Computed values

Formula & Space group & Case & Theory & Remark & Result & experimental value \\
\hline
Cu$_4$Zn$_4$Ga & #139 & - & r2SCAN & - & E above hull 72 meV atom⁻¹; cohesive energy E$_c$ 2.75 eV per atom; D(E$_F$) 0.23 per eV per atom; Sommerfeld parameter γ from the bare DOS at E$_F$ 4.77 mJ/(mol K²); crystal density 8.43 g/cc & - \\
α-Sr2CrO4 & I4/mmm & - & PBEsol+DMFT & - & γ$_{el}$ 49.553 mJ/(mol K²) & - \\
RuCo$_2$GeSi$_2$ & #99 & - & PBEsol+DMFT & - & γ$_{el}$ 17.526 mJ/(mol K²) & - \\
Y$_2$Mo$_2$O$_7$ & #227 & -1% biaxial strain in the (001) plane & PBEsol+DMFT & - & γ$_{el}$ 126.9 mJ/(mol K²) & - \\
BaZn$_2$As$_2$ & #70 & - & r2SCAN+rVV10 & - & S$_{vib}$(50 K) 30.5 J/(mol K); S$_{vib}$(100 K) 81.0 J/(mol K); S$_{vib}$(200 K) 154.0 J/(mol K); S$_{vib}$(298 K) 201.0 J/(mol K); S$_{vib}$(600 K) 286.0 J/(mol K); S$_{vib}$(1000 K) 349.5 J/(mol K) & - \\
beta-rubidium silanide (RbSiH3) & - & - & PBEsol & doubtful & average linear thermal expansion coefficient at room temperature 57.65 ppm/K; Grüneisen coefficient at a temperature of 300 K 1.510; heat capacity at constant pressure (300 K) 79.80 J/(mol K); S(298.15 K) 108.85 J/(mol K) & - \\
BiCdS$_2$Br & #12 & - & r2SCAN & - & heat capacity C$_v$ at 50 K 53.5 J/(mol K); heat capacity C$_v$ at 100 K 88.0 J/(mol K); heat capacity C$_v$ at 200 K 112.0 J/(mol K); heat capacity C$_v$ at 298 K 118.5 J/(mol K); heat capacity C$_v$ at 600 K 123.0 J/(mol K); heat capacity C$_v$ at 1000 K 124.0 J/(mol K) & - \\
1T-niobium diselenide (NbSe2) & - & - & PBEsol+DMFT & - & γ$_{el}$ 4.752 mJ/(mol K²) & NbSe2 (P63/mmc): Sommerfeld coefficient 19.08 mJ/(mol K²) (from 0.6 to 10 K, by relaxation calorimetry, on a single crystal) \\
amorphous boron-nitrogen (54 at.% B and 46 at.% N, 2.716 g/cm3) & - & - & r2SCAN+rVV10 & a learned potential made the glass & S$_{vib}$(300 K) 0.735 k_B per atom; ZPVE 143 meV atom⁻¹ & - \\
FePdSb6 & C2/m & - & r2SCAN & - & E above hull 0.0 meV atom⁻¹; cohesive energy E$_c$ 3.14 eV per atom; D(E$_F$) 0.003 per eV per atom; Sommerfeld parameter γ from the bare DOS at E$_F$ 0.056 mJ/(mol K²); crystal density 7.51 g/cc; spin-orbit-corrected formation energy per atom -0.134 eV per atom & - \\
TiIrRhCd & #216 & - & PBEsol+DMFT & - & γ$_{el}$ 1.452 mJ/(mol K²) & - \\
Ir$_2$VO$_7$ & #14 & - & PET-MAD, harmonic, on a structure that the potential relaxed and DFT didn't & - & upper edge divided by lower edge of the lowest-frequency gap in the phonon spectrum computed with a machine-learning force field (1 without a gap) 1.03; MLIP zero-point energy E$_{ZPE}$ 75.6 meV atom⁻¹; harmonic lattice entropy at 298 K from ML force field phonons 161 J/(mol K) & - \\